[r2SCAN with HSE06 band edges] Zr2N2Se (P6_3/mmc, no. 194), N_i: unpaired-electron count n_unp at a net charge of +1 = 0.00, unpaired-electron count n_unp at a net charge of 0 = 1, unpaired-electron count n_unp at a net charge of -1 = 0.00, unpaired-electron count n_unp at a net charge of -3 = 0.00
[r2SCAN+rVV10 with HSE06 band edges] film of hexagonal Pd2Ge(10-11) on tetragonal MnF2(110) (remark: this method failed a lab check: a barrier's change between two metals on one substrate): n-type barrier height = 2.42 eV, p-type barrier height = 2.40 eV
[LDA] Pt3In (I4/mmm, no. 139), +1.6% uniaxial strain along [110]: volume per atom = 16 A^3/atom [experiment: unstrained Pt3In (Pm-3m): volume 15.86 Å³/atom (diffraction)]
[r²SCAN] LaMg3In2 (Immm): main component Vzz of the EFG tensor at La = 11.1 ×10²¹ V/m², ηQ(La) = 0.03, magnitude of CQ(La) = 55.4 MHz, highest La NQR frequency = 11.9 MHz
[r²SCAN] BaRhInGe (P4/nmm, no. 129): imaginary part of the dielectric constant due to interband transitions at 3 eV = 7.6, imaginary part of the dielectric constant due to interband transitions at 5 eV = 5.5
[r2SCAN+SOC] BaSr2MgSi2O8 (P-3m1, no. 164), n-type carriers: maximum PF/τ at 600 K with a Seebeck coefficient of at least 100 μV/K in magnitude = 7.6 ×10¹⁰ W/(m K² s), maximum PF/τ at 900 K with a Seebeck coefficient of at least 100 μV/K in magnitude = 16 ×10¹⁰ W/(m K² s)
[r2SCAN+rVV10] C16H10CdCl2N10S2 (P-1, no. 2): rigidity modulus = 5.7 GPa, modulus of elasticity in tension = 15.0 GPa, Poisson's coefficient ν = 0.31, D_calc = 1.92 g/cc, bulk modulus = 11.0 GPa, universal elastic anisotropy index = 11
[r²SCAN] TiTaRe2 (Fm-3m, no. 225), (331) facet: work function = 4.4 eV